r²SCAN predicts that MgPd [P4/mmm] has a colour CIELAB (L*) of 84, a colour CIELAB (a*) of 1, a colour CIELAB (b*) of 10 and a colour CIELAB (C*) of 10.

r2SCAN+rVV10 predicts that RbAgCdS2 [Cmme] has a nearest neighbours (Ag–S) of 2.36 Å, a nearest neighbours (Cd–S) of 2.59 Å and a nearest neighbours (Rb–S) of 3.41 Å.

r2SCAN+rVV10 gives BaNi [P6_3/mmc] an energy of formation of 0.04 eV per atom.

r²SCAN gives HfZrCSe [P-3m1] an absorption of a small sphere in water (400 to 700 nm) of 21 μm²/μm³ and an absorption of a small sphere in water (700 to 1350 nm) of 5.5 μm²/μm³.

r²SCAN predicts that Ba3PtIn3 [C2/m] has a states at the Fermi level per eV per atom of its element (Ba 5d) of 0.64, a states at the Fermi level per eV per atom of its element (Pt 5d) of 0.28, a states at the Fermi level per eV per atom of its element (In 5s) of 0.043 and a states at the Fermi level per eV per atom of its element (In 5p) of 0.83.

CAM-B3LYP gives MgHg2S3 [Cc] (ε_[010] = +1.2%, uniaxial) a calculated band gap of 4.15 eV.

r2SCAN+U predicts that KFeGe2O6 [C2/c] has an energy above hull of 23 meV/atom and a density of 4.45 g/cm³.

r²SCAN gives ScMgRh5P2 [P4/mmm] a unscreened plasma energy of free electrons of 4.31 eV, a least unscreened plasma energy over polarisations of 4.26 eV, a lowest plasmon of 18.97 eV, a plasmonic quality −ε1/ε2 at 633 nm of 0.39, a sunlight absorbed by an opaque piece of 36 % and a daylight through a 10 nm film of 22 %.

r²SCAN gives WRh4Zn3 [P4/mmm] an interband ε2 (3 eV) of 28 and an interband ε2 (5 eV) of 7.4.

r²SCAN gives SrLa3Ir8 [R3m] a calculated band gap with spin-orbit coupling of 0.00 eV.

LDA gives cubic TiC a volume of 9.6 Å³ per atom. Measurements on TiC (Fm-3m) find a volume of 10.13 Å³/atom (diffraction).

SOGGA11 gives Ca2LaYGa4Si4 [C2/m] (using the Ca2LaYAl4Si4 cell parameters) a density of states within about 0.4 eV of the Fermi level of 0.405 states/eV per atom.

r2SCAN+rVV10 predicts that C24H32N10NiO10 [P-1] has a net moment of 0.03 μB per atom.

r2SCAN+rVV10 with HSE06 band edges gives a fluorine-for-selenium substitution in Cd4SeS3 [Pmn2_1] a transition level above valence band (+1/-1) of 1.92 eV and a transition level below conduction band (+1/-1) of 0.13 eV.

r²SCAN predicts that full-Heusler Fe2MnSi has an energy of formation of -0.18 eV per atom.

r2SCAN+rVV10 with HSE06 band edges gives LiAlGe(110) (F-43m) on a LiRhO2(10-14) (R-3m) substrate a valence offset (film less substrate) of 2.11 eV and a conduction offset (film less substrate) of -0.94 eV.

r²SCAN gives ZrGa3 [Pm-3m] a mean Bader charge (Zr) of 1.31 e and a mean Bader charge (Ga) of -0.44 e.

r2SCAN+rVV10 predicts that CaBr2·6H2O [P321] has an isochoric specific heat at 298 K of 0.966 J/(g K).

vdW-DF2 gives Ag3Br2Cl2 [P-1] a calculated band gap of 0.00 eV.

HSE06 predicts that Na5HgF8 [I-4] has a calculated band gap of 1.71 eV.

r2SCAN+rVV10 gives C5H5AuClNO [P-1] a mean Bader basin volume (N) of 15.3 Å³, a mean Bader basin volume (H) of 5.2 Å³, a mean Bader basin volume (Au) of 29.7 Å³, a mean Bader basin volume (C) of 10.4 Å³, a mean Bader basin volume (O) of 14.5 Å³ and a mean Bader basin volume (Cl) of 32.7 Å³.

r2SCAN+rVV10 gives Zr5Te4(110) (I4/m) on an AlAs(110) (F-43m) substrate (remark: this method failed a lab check: work of separation) a work of separation of 0.62 J/m².

r²SCAN gives Mn3Co20B6 [Fm-3m] a zero point swelling of 0.79 % of volume, a volume at 300 K of 9.94 Å³/atom, a density at 300 K of 8.11 g/cm³, a static bulk modulus of 206 GPa, a bulk modulus at 0 K of 200 GPa and a bulk modulus at 300 K of 195 GPa.

r²SCAN gives interstitial H at the C49-TiSi2(131)/Si(111) interface (impurity sheet density 1.3×10¹⁴ cm⁻²) (remark: an idealized interface; this method failed its lab check) an electron barrier of 0.65 eV and a hole barrier of 0.13 eV.